| formula | symmetry | system | theory | result | measured |
|---|---|---|---|---|---|
| monoclinic Nb4W3Mo4 | C2/m | - | r2SCAN | single-crystal elastic constant C11 371 GPa; single-crystal elastic constant C12 179 GPa; single-crystal elastic constant C13 200 GPa; single-crystal elastic constant C22 376 GPa; single-crystal elastic constant C23 193 GPa; single-crystal elastic constant C33 348 GPa | - |
| (01-13) trigonal ZrCu2As2 surface | P-3m1 | - | r2SCAN | γ_surf 0.66 J/m^2 | - |
| tetragonal Sr2SnO4 | P42/ncm | - | r2SCAN | bulk elastic modulus 123 GPa | Sr2SnO4 (I4/mmm): bulk modulus 122 GPa (powder, synchrotron XRD in a diamond anvil cell) |
| orthorhombic TaGe | Immm | - | r2SCAN | mean atomic volume 17.4 Å^3/atom | - |
| tetragonal Y2Pt4AgAl3 | P-4m2 | - | r2SCAN | EFG tensor eigenvalue Vzz for Y 6.52 ×10²¹ V/m²; Y quadrupolar asymmetry parameter ηQ 0.15; EFG tensor eigenvalue Vzz for Ag -4.36 ×10²¹ V/m²; Ag quadrupolar asymmetry parameter ηQ 0.00 | - |
| rhombohedral SiB | R3m | - | MS-PBEl | mean atomic volume 10.5 Å^3/atom | - |
| trigonal SrBiNpO6 | P-31c | - | r2SCAN | mean atomic volume 16.6 Å^3/atom | - |
| rhombohedral PtSe2 | R-3m | - | DD-r²SCANH with spin-orbit coupling | theoretical energy band gap 0.80 eV | PtSe2 (1T, P-3m1): band gap 0.62 eV (film, bilayer, scanning tunneling spectroscopy) |
| (1-10) triclinic ZnV3O8 surface | P1 | O-terminated, with O and Zn beneath, from the bulk band edges | r2SCAN | surface ionization potential 6.30 eV | - |
| (110) chalcopyrite AgInTe2 surface | - | - | r²SCAN+rVV10 | surface electron affinity (semilocal DFT) 4.63 eV; semilocal ionisation potential IP = E_vac − EV 5.18 eV | - |
| trigonal K3Cd2PdF9 | P-3m1 | - | r2SCAN | ΔE to next VB (same spin) 0.13 eV | - |
| monoclinic BaPuCl5 | C2/c | - | r²SCAN+U | total magnetic moment per atom 0.71 μ_B/atom | - |
| TiAl(101)/HfO2(001) (baddeleyite structure) | - | - | r²SCAN+rVV10 with HSE06 band edges | electron Schottky barrier 1.28 eV | - |
| (110) monoclinic AuSnAs surface | C2 | As-terminated, with Au beneath | r²SCAN+rVV10 | work function φ 4.83 eV | - |
| Nd3FeO6 | Cmc21 | - | r²SCAN+U | rms displacement of Nd along the a axis at 298 K 0.068 Å; rms vibrational amplitude of Nd in the b direction at 298 K 0.069 Å; rms displacement of Nd along c at 298 K 0.067 Å; rms displacement of Fe along the a axis at 298 K 0.078 Å; rms vibrational amplitude of Fe in the b direction at 298 K 0.072 Å; rms displacement of Fe along c at 298 K 0.062 Å | - |
| (10-10) hexagonal Sc3NiAl3Si2 surface | P-62m | film thickness 17.0 Å | r2SCAN | work function φ 3.42 eV | - |